Computed values

formula & space group & system & theory & result & lab value \\
\hline
CuAu-ordered Ga$_{0.5}$Al$_{0.5}$N & - & temperature: 300 & hybrid DFT (HSE06) & lattice thermal conductivity along c at 300 K by the Boltzmann equation in HSE06 122.83 W/(m K); rise in the lattice thermal conductivity in HSE06 at 300 K with one isotope of each element 6.6 % & - \\
Mg$_{2}$CdO$_{3}$ & P$\bar{3}$m1 & temperature: 300 & hybrid DFT (HSE06) & lattice thermal conductivity along c at 300 K by the Boltzmann equation in HSE06 7.20 W/(m K) & - \\
mullite-type Bi$_{2}$Al$_{4}$O$_{9}$ & - & temperature: 300 & hybrid DFT (HSE06) & lattice thermal conductivity along c at 300 K by the Boltzmann equation in HSE06 9.52 W/(m K) & - \\
BaBe$_{8}$As$_{2}$P$_{4}$ & Immm & temperature: 300 & hybrid DFT (HSE06) & lattice thermal conductivity along c at 300 K by the Boltzmann equation in HSE06 2.21 W/(m K) & - \\
wurtzite beryllium sulphide & - & temperature: 300 & hybrid DFT (HSE06) & lattice thermal conductivity along c at 300 K by the Boltzmann equation in HSE06 128.78 W/(m K) & - \\
scheelite-type strontium molybdate & I4$_{1}$/a & temperature: 300 & hybrid DFT (HSE06) & lattice thermal conductivity along c at 300 K by the Boltzmann equation in HSE06 2.75 W/(m K) & thermal conductivity = 4.16 W/(m K) (along c, 295 K, quoted from Flournoy and Brixner 1965) \\
orthorhombic magnesium silicon nitride & Pna2$_{1}$ & temperature: 300, grain: 1000 & hybrid DFT (HSE06) & lattice thermal conductivity along c at 300 K by the Boltzmann equation in HSE06 60.79 W/(m K) & thermal conductivity = 21.9 W/(m K) (ceramic) \\
Ca2Pt3O8 & R-3m & temperature: 300 & hybrid DFT (HSE06) & lattice thermal conductivity along c at 300 K by the Boltzmann equation in HSE06 16.40 W/(m K) & - \\